Calculated properties

Formula & Symmetry & System & Theory & Remark & Result & observed \\
\hline
Ti$_{5}$WZn$_{4}$ & #123 & - & r2SCAN meta-GGA & - & Ti–W nearest-neighbor distance 2.70 angstrom; Ti–Zn nearest-neighbor distance 2.72 angstrom & - \\
YO$_{2}$ & #2 & - & r2SCAN meta-GGA & - & elastic stiffness C11 206 GPa; elastic stiffness C12 85.3 GPa; elastic stiffness C13 88.5 GPa; elastic stiffness C22 243 GPa; elastic stiffness C23 97.7 GPa; elastic stiffness C33 223 GPa & - \\
LaSc$_{5}$In$_{4}$ & #123 & - & r2SCAN meta-GGA & - & elastic stiffness C11 83.7 GPa; elastic stiffness C12 37.4 GPa; elastic stiffness C13 54.9 GPa; elastic stiffness C33 68.4 GPa; elastic stiffness C44 55.3 GPa; elastic stiffness C66 46.9 GPa & - \\
Ni$_{7}$Cu$_{5}$ & #173 & - & r2SCAN meta-GGA & - & crystallographic density D$_{x}$ 9.27 g/cm^3; energy above the convex hull of competing phases 41 meV per atom; cohesive energy E$_{c}$ 4.30 eV/atom; density of states at the Fermi level 0.81 per eV per atom & - \\
vanadium disilicide & #139 & - & DFT (PBEsol) & - & second-order elastic constant C$_{13}$ 93.30 GPa; second-order elastic constant C$_{33}$ 422.8 GPa; second-order elastic constant C$_{44}$ 210.6 GPa; Hill-averaged Poisson ratio 0.203 & VSi2 (P6222): Poisson's ratio = 0.158 (single crystal, Hill average of measured single-crystal elastic constants) \\
Sc$_{2}$GeSe & #166 & - & r2SCAN meta-GGA & - & temperature derivative of thermal pressure in the a direction at room temperature 2.7 MPa/K; thermal pressure coefficient along the b axis at room temperature 2.7 MPa/K; ∂P$_{c}$/∂T at constant strain at room temperature 2.9 MPa/K & - \\
MnSn & #191 & - & r2SCAN meta-GGA & - & V$_{zz}$(Mn) 4.96 ×10²¹ V/m²; asymmetry parameter of the electric field gradient at Mn 0.87; size of the Mn NMR quadrupolar coupling C$_{Q}$ 39.5 MHz; highest nuclear quadrupole resonance frequency of manganese 10.7 MHz & - \\
Mo2RhAl & Pmmm & - & PET-OMAD-S (machine-learned potential) & without LO-TO splitting & highest Γ-point phonon frequency 345 cm^-1 & - \\
MnGaN$_{2}$ & #33 & - & r2SCAN meta-GGA & - & theoretical minimum vertical gap between the valence and conduction bands 0.35 eV & - \\
Ti$_{2}$Ni$_{2}$SiGe & #11 & - & DFT (PBEsol) & doubtful: the average over energy may be far from the value at the Fermi level itself, and can even change the other way & density of electronic states g(E) within roughly 0.4 eV on either side of the Fermi level 0.534 states/eV per atom & - \\
Sr$_{2}$Pt$_{4}$Al$_{3}$Si & #115 & - & r2SCAN meta-GGA & - & N(E$_{F}$) 0.46 per eV per atom & - \\
Sr2Al2O5 & Pbca & - & r2SCAN meta-GGA & - & net spin moment 0.0 Bohr magnetons per atom & - \\
Zr$_{4}$CuP & #124 & dilute limit of Sc doping & r2SCAN meta-GGA & it replaces Zr & ΔH$_{sol}$ at saturation 0.41 eV; volume change 0.5 Å³ per solute atom & - \\
ordered In$_{0.25}$Ga$_{1.75}$O$_{3}$ & #2 & Mg$_{\mathrm{Ga}}$ defect, crystallographic site 2i, (x, y, z) = (0.28, 0.04, 0.04) & r2SCAN with HSE06 band edges & further charges may be stable & emission bandwidth at room temperature for electron capture by a center of charge 0 0.67 eV & - \\
Ba2Hf3S8 & C2/m & - & DFT (PBEsol) & - & average volume per atom 26 Å³/atom & - \\
MnNi$_{2}$Al$_{5}$ & #139 & - & r2SCAN meta-GGA & - & avg. Bader charge (Mn) -0.57 e; avg. Bader charge (Ni) -2.11 e; avg. Bader charge (Al) 0.96 e & - \\
Ti3Ru & Fm-3m & - & DFT (PBEsol) & - & K$_{0}$ 143 GPa & - \\
Pb$_{4}$SnS$_{4}$Se & #166 & (0001)-plane biaxial strain: -1% & DFT (PBEsol) & - & lowest optical phonon frequency at Γ (imaginary shown as negative) 33.90 cm^-1 & - \\
TeO2 & Ima2 & - & r2SCAN meta-GGA & - & average volume per atom 17 Å³/atom & TeO2 (P41212): volume = 14.66 Å³/atom (diffraction) \\
La2MnIr4Ge3 & P-4m2 & - & r2SCAN meta-GGA & - & asymmetry parameter of the electric field gradient at La 0.98; size of the La NMR quadrupolar coupling C$_{Q}$ 15.9 MHz; highest nuclear quadrupole resonance frequency of lanthanum 3.05 MHz; V$_{zz}$(Mn) 1.89 ×10²¹ V/m²; asymmetry parameter of the electric field gradient at Mn 0.00 & - \\
La$_{3}$CuGa$_{3}$Ge$_{2}$ & #189 & - & r2SCAN meta-GGA & - & number of electrons in occupied 4s states per Ga atom 1.2; barycentre of the filled part of the Ga 4s band referenced to the Fermi energy -6.06 eV; number of electrons in occupied 4p states per Ga atom 2.0; barycentre of the filled part of the Ga 4p band referenced to the Fermi energy -2.78 eV; number of electrons in occupied 4s states per Ge atom 1.3; barycentre of the filled part of the Ge 4s band referenced to the Fermi energy -8.16 eV & - \\
Sr2InGa2 & C2/m & - & r2SCAN meta-GGA & - & K$_{0}$ 39 GPa & - \\
Cs$_{4}$H$_{2}$BrF & #74 & - & r2SCAN+rVV10 shifted to the HSE06 gap & - & long-wavelength refractive index 1.64; high-frequency dielectric constant 2.70; index of refraction n for 589 nm light 1.68; Δn(λ → ∞) 0.003; birefringence at 589 nm 0.003; Abbe coefficient 25 & - \\
rock-salt tin telluride & - & - & optB88-vdW & - & shear modulus (isotropic average) 27.8 GPa; polycrystalline Young's modulus E 68.4 GPa; effective isotropic Poisson ratio 0.230; second-order elastic constant C$_{11}$ 120 GPa; second-order elastic constant C$_{12}$ 3.6 GPa; second-order elastic constant C$_{13}$ 3.6 GPa & shear modulus = 20.8 GPa (isotropic average of measured elastic constants), Young's modulus = 51.2 GPa (ultrasonic pulse echo), Poisson's ratio = 0.267 (isotropic average of measured elastic constants), C11 = 109.3 GPa (cubic, 293 K), C12 = 2.1 GPa (cubic, 293 K) \\